r2SCAN+rVV10 run on Zn2PdO3 (Immm) finished: atomic volume = 12.2 Å³/atom
DFT (PBEsol) run on tetragonal Sc-Ni-Ag compound Sc3Ni2Ag (P4/mmm), -2.4% (100) biaxial strain finished: atomic volume = 16.2 Å³/atom
r2SCAN+rVV10 run on Y4IrCl5 (C2/m) finished: atomic volume = 27.2 Å³/atom
r2SCAN meta-GGA run on SrPdAl3 (I4mm) finished: atomic volume = 20.9 Å³/atom
r2SCAN meta-GGA run on tetragonal Mg-Fe-Rh compound MgFe4Rh5 (P4/mmm) finished: atomic volume = 13.7 Å³/atom
r2SCAN meta-GGA run on monoclinic Sr-Ir-Al compound Sr2Ir3Al9 (C2/c) finished: atomic volume = 17.6 Å³/atom
SG4 run on tetragonal Ti-Pt-Ga compound Ti3Pt2Ga (P4/mmm) finished: atomic volume = 15.0 Å³/atom
HSE06 hybrid DFT run on hexagonal W5MoTe12 (tungsten molybdenum telluride) (P-62m) finished: atomic volume = 27.1 Å³/atom
r2SCAN+rVV10 run on triclinic NpBr4Cl2 (P-1) finished: atomic volume = 31.8 Å³/atom
r2SCAN+rVV10 run on Ba3Si2B6O16 (P-1) finished: atomic volume = 11.3 Å³/atom; vs lab value: volume 11.49 Å³/atom (298 K, diffraction)
r2SCAN meta-GGA run on NiAuSn4 (P4/mmm) finished: atomic volume = 22.7 Å³/atom
r2SCAN+rVV10 run on monoclinic Zr4PTe4 (C2/m) finished: atomic volume = 25.4 Å³/atom
DFT (PBE) run on orthorhombic Ba2SiO4 (Pnma) finished: atomic volume = 16.4 Å³/atom; vs lab value: volume 15.84 Å³/atom (diffraction)
r2SCAN meta-GGA run on tetragonal Nb-Ni-Ag compound Nb2Ni9Ag (P4/mmm) finished: atomic volume = 12.1 Å³/atom
r2SCAN meta-GGA run on alpha-Zr (P63/mmc) finished: atomic volume = 23.5 Å³/atom; vs lab value: volume 23.28 Å³/atom (diffraction)
AM05 run on orthorhombic Ca-Pd-Zn compound Ca4Pd3Zn (Pmm2) finished: atomic volume = 23.2 Å³/atom